According to r²SCAN, CaInBr3 [R3m] has a calculated Eg of 4.0 eV.

At the r²SCAN level, the (110) surface of ScAg8Zn2 [C2/m] (11.9 Å film) shows a calculated Eg of 0.0 eV.

At the HSE level, Ca6Bi2AsP [P21/c] shows a calculated Eg of 1.4 eV.

According to HSE, Ca4O3(OH)2 [P-3m1] has a calculated Eg of 5.8 eV.

According to r2SCAN+SOC, AuAgIn [P4/nmm] has a calculated Eg of 0.0 eV.

According to r2SCAN+rVV10, Cd2MnS3 [P63mc] (remark: not the ground state) has a calculated Eg of 1.0 eV.

According to r²SCAN, YNi4Sb2 [P42/mnm] has a calculated Eg of 0.0 eV.

According to HSE, SrCaSn [Pnma] has a calculated Eg of 0.7 eV.

At the HSE level, Dy2CdTe4 [Fd-3m] (remark: 4f levels left out) shows a calculated Eg of 0.6 eV.

According to DD-RSH-CAM with spin-orbit coupling, Li5NbO5 [C2/m] has a calculated Eg of 6.3 eV.

At the HSE level, Ga2AlN2P [Imm2] ((010) biaxial strain, ε = -0.5%) shows a calculated Eg of 1.1 eV.

According to r2SCAN+rVV10, SrGeS2 [C2/m] has a calculated Eg of 0.4 eV.

At the HSEsol level, LiSr2TaO5 [Imma] shows a calculated Eg of 2.4 eV.

According to r²SCAN, VRe [Pm-3m] has a calculated Eg of 0.0 eV.

According to HSE, CaSF [Cmce] has a calculated Eg of 2.4 eV.

According to r²SCAN, RbRhTe2 [R-3m] has a calculated Eg of 0.8 eV.

As measured, unstrained Cd4HgTe5 (alloy, F-43m) has a band gap of 1.05 eV (300 K, optical transmission). At the HSE level, Cd4HgTe5 [R3m] (+3% shear strain between [11-20] and [0001]) shows a calculated Eg of 0.9 eV.

According to GW (G0W0@r2SCAN), SiC3 [F-43m] has a calculated Eg of 2.1 eV.

At the r²SCAN level, Ba6In2N [Fm-3m] shows a calculated Eg of 0.0 eV.

According to TASK, ordered MoBr3.5Cl0.5 [Cm] has a calculated Eg of 0.0 eV.

At the HSE level, Ti3Fe3Ge2Si [P-62m] shows a calculated Eg of 0.0 eV.

According to HSE, Ba3AlSn2O9 [P-3m1] has a calculated Eg of 0.0 eV.

At the HSE level, Tl4TiS4 [P21/c] shows a calculated Eg of 2.9 eV.

Experimentally, Tl6SI4 (P4/mnc) has a band gap of 2.1 eV. At the an optimally tuned hybrid with spin-orbit coupling level, Tl6SI4 [P4/mnc] (on the r2SCAN+rVV10 structure) shows a calculated Eg of 2.2 eV.

At the GGA-PBEsol level, a (110)-oriented surface of LaNiBi [F-43m] (thickness t = 9.4 Å) shows a calculated Eg of 0.4 eV.

At the HSE level, 2H-vanadium(IV) telluride (fixed MoTe2 cell) shows a calculated Eg of 0.7 eV.

At the HSE level, MgGeTeO6 [P-31c] shows a calculated Eg of 4.7 eV.

At the B1WC level, LiVCoAl [F-43m] ((001) biaxial strain, ε = +1.2%) shows a calculated Eg of 0.9 eV.

At the r²SCAN level, MgPb4Zn2Te7 [Imm2] (on the lattice of MgCd4Zn2Te7) shows a calculated Eg of 0.3 eV.

At the HSE level, a (010)-oriented surface of CaAgSb [Pnma] (thickness t = 4.6 Å) shows a calculated Eg of 1.0 eV.

According to HSE, Ag3CrF8 [C222] has a calculated Eg of 0.7 eV.

At the HISS level, a (001)-oriented surface of NaO2Cl [C2/c] (thickness t = 11.4 Å) shows a calculated Eg of 5.3 eV.